{"compound": "B3 BeTe", "method": "DFT-PBE", "aggregate shear modulus [GPa]": 40.5, "orientation-averaged Young's modulus [GPa]": 97.9, "isotropic Poisson ratio ν": 0.210, "elastic tensor component C11 [GPa]": 96.4, "elastic tensor component C12 [GPa]": 36.3, "elastic tensor component C13 [GPa]": 36.3, "measured": "BeTe (F-43m): C11 = 89 GPa (film, Raman frequencies of folded acoustic phonons)"}
{"compound": "amorphous Al47Si35Ti11Ba7 oxide", "method": "r²SCAN+rVV10", "remark": "a learned potential made the glass", "Cahill-Pohl lower limit to the thermal conductivity at 300 K [W/(m K)]": 1.1, "Cahill-Pohl minimum thermal conductivity at high temperature [W/(m K)]": 1.3, "compressional wave velocity [km/s]": 6.03, "shear wave speed [km/s]": 3.43}
{"compound": "SrIrO4", "space_group": "Cmc21", "method": "DFT-r2SCAN", "hydrostatic pressure coefficient of the energy gap [meV/GPa]": -5.9, "theoretical slope of Eg versus the natural logarithm of volume [eV]": 0.59, "theoretical hydrostatic deformation potential of the lowest direct gap (dE/d ln V) [eV]": 1.27, "logarithmic derivative of the magnetic moment with respect to volume": 0.05, "incompressibility K [GPa]": 101}
{"compound": "thiospinel CuFeRh₄S₈", "method": "DFT-r2SCAN", "E(VB) − E(VB−1) in the spin channel of the valence-band maximum [eV]": 0.00}
{"compound": "BeGeSr", "space_group": "No. 194", "method": "DFT-PBEsol", "incompressibility [GPa]": 58}
{"compound": "Al incorporated on Ge or Si sites at the boundary between the Si₀.₅Ge₀.₅ layer and the underlying Si(111)", "system": "1.95×10¹⁴ cm⁻²", "method": "DFT-r2SCAN", "remark": "the alloy is an ordered stand-in", "energy on the substitutional site in the interior of Si relative to the main interface site [eV]": 0.31, "relative energy ΔE (Si site, Si atomic layer 6, main interface site = 0) [eV]": 0.30, "dopant energy on the Si lattice site in the third Si atomic layer from the interface, relative to the primary interface site [eV]": 0.27, "ΔE vs. main interface site (Si site, atomic layer 1 of Si) [eV]": 0.16, "ΔE vs. main interface site (Si site, Si₀.₅Ge₀.₅ atomic layer 1) [eV]": 0.02, "energy for Ge-site substitution in the second Si₀.₅Ge₀.₅ atomic layer with respect to the main interfacial site [eV]": 0.03}
{"compound": "Ta₄Ti₃W₂", "space_group": "No. 164", "method": "PET-MAD-S 1.6 (machine-learned potential)", "arithmetic mean of the Voigt and Reuss shear moduli [GPa]": 33.30, "isotropic Young's modulus in the Voigt–Reuss–Hill (VRH) scheme [GPa]": 92.50, "elastic tensor component C11 [GPa]": 197.7, "elastic tensor component C12 [GPa]": 114.0, "elastic tensor component C13 [GPa]": 106.2, "elastic tensor component C33 [GPa]": 200.8}
{"compound": "AlAu₄BaIn₂", "space_group": "No. 166", "method": "DFT-r2SCAN", "bare intraband plasma frequency ħω_p [eV]": 5.24, "lowest of the three principal unscreened plasma energies [eV]": 2.27, "lowest plasmon energy [eV]": 10.50, "Q_LSP (−ε′/ε″) at 633 nm": 0.29, "solar absorptance at zero transmittance [%]": 31, "T_vis of a 10 nm film [%]": 18}
{"compound": "SrCrO4", "space_group": "P21/c", "method": "MS2", "V/N [Å3/atom]": 14.3, "measured": "volume = 14.26 Å³/atom (diffraction)"}
{"compound": "GeHf₂Si₂W", "space_group": "No. 65", "method": "DFT-HSE06", "E_form [eV per atom]": -0.24}
{"compound": "Nb₂Se₆V", "space_group": "No. 2", "method": "r²SCAN+rVV10", "ρλ along the worst axis [×10⁻¹⁶ Ω m²]": 700}
{"compound": "Ba₃Lu₄O₉", "space_group": "No. 146", "method": "DFT-r2SCAN", "Fröhlich coupling constant α for electrons": 2.81, "electron polaron binding energy [meV]": 134, "effective mass of the electron polaron [m₀]": 0.95, "Fröhlich coupling constant α for holes": 5.64, "average LO phonon energy [meV]": 46}
{"compound": "AgCuHgSiSe4", "space_group": "I-4", "system": "(103) surface, ending in Se over Si and, on the other side, ending in Ag over Se", "method": "DFT-r2SCAN", "average surface formation energy [J/m2]": 0.33, "average of the principal surface stresses (mean of both faces, tension positive) [N/m]": 0.5}
{"compound": "Cl₆FeKMn", "space_group": "No. 149", "method": "r²SCAN+U+rVV10", "total magnetic moment per atom [μ_B/atom]": 0.00}
{"compound": "Ca₄NiO₆", "space_group": "No. 167", "system": "(101̄1) surface, Ca-terminated, with O beneath, from the bulk band edges", "method": "r²SCAN+U", "CBM depth below vacuum [eV]": 3.25}
{"compound": "CLa₂N₂O₄Si", "space_group": "No. 14", "system": "free holes", "method": "r²SCAN + spin-orbit coupling", "Seebeck coefficient α for a doping density of 1e+18/cm³ at 900 K [μV K⁻¹]": 800, "Seebeck coefficient α for a doping density of 1e+19/cm³ at 900 K [μV K⁻¹]": 602, "Seebeck coefficient α for a doping density of 1e+20/cm³ at 900 K [μV K⁻¹]": 404, "Seebeck coefficient α for a doping density of 1e+21/cm³ at 900 K [μV K⁻¹]": 208}
{"compound": "AgCuSe", "space_group": "No. 12", "method": "DFT-r2SCAN", "G [GPa]": 15.1, "Young modulus [GPa]": 39.2, "Poisson ratio (ν)": 0.30, "volumetric mass density [g/cm³]": 6.93, "incompressibility K [GPa]": 25.0, "universal anisotropic index": 3.3, "measured": "AgCuSe (eucairite (orthorhombic)): density = 7.887 g/cm³ (298 K, X-ray diffraction)"}
{"compound": "AlF₆LiMg", "space_group": "No. 150", "method": "DFT-r2SCAN", "Fröhlich coupling constant α for electrons": 3.47, "electron polaron binding energy [meV]": 269, "effective mass of the electron polaron [m₀]": 1.2, "average LO phonon energy [meV]": 74}
{"compound": "Al₂Ba₃N₄", "space_group": "No. 52", "method": "DFT-r2SCAN", "Ba root mean square displacement (1D RMSD) at 298 K [Å]": 0.101, "Al root mean square displacement (1D RMSD) at 298 K [Å]": 0.076, "N root mean square displacement (1D RMSD) at 298 K [Å]": 0.098}
{"compound": "ordered Cd₀.₅Hg₀.₅Te", "space_group": "No. 129", "system": "superlattice, 2/2 stacking", "method": "DFT-HSE06", "density of states within about 0.4 eV of the Fermi energy [states/eV per atom]": 0.430}
{"compound": "SrSi7N10", "space_group": "Pc", "system": "C on N's site, site 2a at 0.63 0.13 0.3", "method": "DFT-HSE06", "(0/1-) charge transition level above the VBM [eV]": 1.65, "(0/1-) charge transition level below the CBM [eV]": 3.67}
{"compound": "Na₃O₄Tc", "space_group": "No. 13", "method": "DFT-HSE06", "theoretical smallest direct band-gap energy Eg,dir [eV]": 1.56}
{"compound": "Li₂O₇SrTa₂", "space_group": "No. 139", "method": "r²SCAN shifted to the HSE06 gap", "n∞": 2.00, "ε∞": 4.00, "589 nm refractive index": 2.04, "static electronic birefringence": 0.029, "Δn at 589 nm": 0.025, "Abbe value": 32}
{"compound": "As₃Ga₂In₃P₂", "space_group": "No. 8", "method": "DFT-r2SCAN", "theoretical bandgap [eV]": 0.64}